DFT results

| Crystal | Symmetry | Case | Theory | Remark | Result | experiment |
|---|---|---|---|---|---|---|
| Y211 (BaY2CuO5) | Pnma, No. 62 | - | r2SCAN | - | rms displacement of Ba along the a axis at 298 K 0.080 Å; r.m.s. amplitude of vibration of barium parallel to the b axis at 298 K 0.081 Å; rms thermal displacement of Ba atoms parallel to c at 298 K 0.094 Å; rms displacement of Y along the a axis at 298 K 0.061 Å; r.m.s. amplitude of vibration of yttrium parallel to the b axis at 298 K 0.062 Å; rms thermal displacement of Y atoms parallel to c at 298 K 0.063 Å | - |
| In4 Pd2 Rh1 | I4/mmm, No. 139 | neutral rhodium vacancy (VRh), simulation box of 28 atoms | r2SCAN | - | density of states N(E) averaged over approximately E_F ± 0.4 eV 0.415 states/eV per atom | - |
| Na2LiBiCl6 | R3 | - | r²SCAN+rVV10 | - | valence-band hole effective mass within the ab plane 9.1 m0; hole effective mass along [001] 5.6 m0 | - |
| Al7 Nb2 Ni2 Ta1 | Cm, No. 8 | - | LDA | - | density of states N(E) averaged over approximately E_F ± 0.4 eV 0.614 states/eV per atom | - |
| SrAl2HfO6 | P-6m2 | - | PBEsol | - | density of states N(E) averaged over approximately E_F ± 0.2 eV 0.131 states/eV per atom | - |
| Si0.75Ca0.25O0.683N0.711 glass | - | - | r²SCAN+rVV10 | a learned potential made the glass | mass per unit volume 2.80 g/cc | - |
| GaAlSb2 | Pmm2 | - | PET-MAD-S 1.6 (machine-learned potential) | - | G_VRH 27.06 GPa; E_VRH 68.76 GPa; Poisson's ratio (Hill) 0.271; calculated Vickers hardness (empirical relation) 4.086 GPa; longitudinal sound speed in the polycrystalline material 4.219 km s⁻¹; isotropic aggregate V_S 2.366 km s⁻¹ | Al0.5Ga0.5Sb (alloy, F-43m): Knoop hardness 335 kgf/mm², or 3.29 GPa (polycrystal) |
| molybdenum phosphide (MoP) | P-6m2, No. 187 | strained +2.25% in shear between [11-20] and [1-100] | HSE06 | - | calculated energy gap 0.00 eV | unstrained MoP (P-6m2): band gap 0 eV (a metal, no gap) |
| PbGe3C2 | P3m1 | on the lattice of SnGe3C2 | HSE06 | - | density of states N(E) averaged over approximately E_F ± 0.2 eV 0.103 states/eV per atom | - |
| Cl9 Cr2 Tl3 | P63/mmc, No. 194 | - | HSE06 | - | calculated min. direct gap 3.57 eV; calculated band gap including spin-orbit coupling 3.56 eV | - |
| Na4Cr2O8·3H2O | Fdd2, No. 43 | - | r2SCAN | - | shortest O–H distance 0.97 Å; shortest Cr–O distance 1.63 Å; shortest Na–O distance 2.30 Å | - |
| ordered Sc2Te2.5Se0.5 | C2/m, No. 12 | - | r2SCAN | - | bulk modulus 40 GPa | - |
| Cl8 Mg3 Sn1 | R-3m, No. 166 | - | r²SCAN+rVV10 | - | valence-band separation E_v1 − E_v2 1.87 eV | - |
| K2AgF5 | P4/mmm | - | LDA | - | density of states N(E) averaged over approximately E_F ± 0.4 eV 0.432 states/eV per atom | - |
| Ga7AlO12 | P-1 | Al vacancy | r²SCAN with HSE06 band edges | - | emission FWHM at room temperature for electron capture in charge state -2 0.66 eV | - |
| Ga3 In1 La3 | C2/m, No. 12 | - | r2SCAN | - | DOS(E_F) 0.55 per eV per atom | - |